monoclinic In₆Te₇ (space group P2₁/m)
functional: HSE06
calculated band gap: 0.00 eV

tetragonal lithium indium diselenide (space group P4̄m2), keeping the LiGaSe₂ lattice
functional: PBEsol
calculated band gap: 1.44 eV
lab value: unstrained LiInSe2 (Pna21): band gap = 2.83 eV (300 K, UV-vis-NIR transmission)

GeSi7C8 (space group P3m1)
functional: HSE06
calculated band gap: 3.18 eV

MgBeSn2As4 (space group I-4)
functional: HSE06 with spin-orbit coupling
calculated band gap: 1.15 eV

trigonal Na₂ThAs₂ (space group P3̄m1)
functional: HSE06
calculated band gap: 1.80 eV

C14H24N2NiO15P4 (space group C2/c), at 2 GPa
functional: HSE06
calculated band gap: 3.95 eV

triclinic SmHgW₂O₈ (space group P1̄)
functional: r²SCAN+rVV10
remark: 4f levels left out
calculated band gap: 2.98 eV

rhombohedral SrRhCu₂Ga₄ (space group R3̄m)
functional: r2SCAN
calculated band gap: 0.00 eV

Mg2Cd4TeSSe4 (space group C2/m)
functional: LC-ωPBE
remark: doubtful
calculated band gap: 4.73 eV

full-Heusler Fe₂VAl
functional: r2SCAN
calculated band gap: 0.17 eV

trigonal La₆Al₂GeS₁₄ (space group P3)
functional: HSE06
calculated band gap: 2.95 eV

tetragonal BaCu₂O₂ (space group I4₁/amd)
functional: PBEsol
calculated band gap: 1.26 eV

monoclinic La₆Sb₂AsSe₃ (space group C2/m)
functional: r²SCAN+rVV10
calculated band gap: 0.00 eV

triclinic Cd₂Si₃Se₇S (space group P1)
functional: HSE06
calculated band gap: 2.91 eV

CsCl-type ruthenium monosilicide (space group Pm3̄m)
functional: HSE06
calculated band gap: 0.00 eV
lab value: RuSi (P213): band gap = 0.26 eV (electrical transport)

tetragonal Mg₆SnAl (space group P4/mmm)
functional: HSE06
calculated band gap: 0.00 eV

TiGe3O8 (space group P-4m2)
functional: GW (G0W0 from r²SCAN)
calculated band gap: 6.96 eV

rhombohedral UHIBr (space group R3m)
functional: HSE06
calculated band gap: 2.17 eV

thortveitite-type scandium disilicate, +3% biaxial strain parallel to (100), zero out-of-plane strain
functional: PBEsol
calculated band gap: 4.09 eV

tetragonal V₃B₂ (space group P4/mbm)
functional: HISS
calculated band gap: 0.00 eV
lab value: band gap = 0 eV (metallic, no gap)

Sr2Al2SiO7 (space group P-421m)
functional: HSE06
calculated band gap: 6.00 eV
lab value: optical gap = 5.72 eV (tetragonal, powder, host absorption edge, undoped, diffuse reflectance)

tetragonal YMnCuAs₂ (space group I4̄m2)
functional: HSE06
remark: not the ground state
calculated band gap: 0.00 eV

cubic calcium indate (space group Fd3̄m)
functional: HSE06
calculated band gap: 3.58 eV
lab value: CaIn2O4 (Pnma): band gap = 3.2 eV (powder, approximate, RuO2-loaded photocatalyst)

rhombohedral germanium diiodide (space group R3̄m)
functional: HSE06
calculated band gap: 2.59 eV
lab value: GeI2 (P-3m1): band gap = 2.59 eV (optical measurement)